DFT results

Q: What does r²SCAN give for Pt5SnSi in P4/mmm?
A: The cell volume per atom is 16 Å³ per atom.

As measured, Sr (Fm-3m) has a volume of 56.32 Å³/atom (diffraction).
Task: estimate the r2SCAN+D3(BJ) result for face-centered cubic strontium.
Answer: cell volume per atom 55 Å³ per atom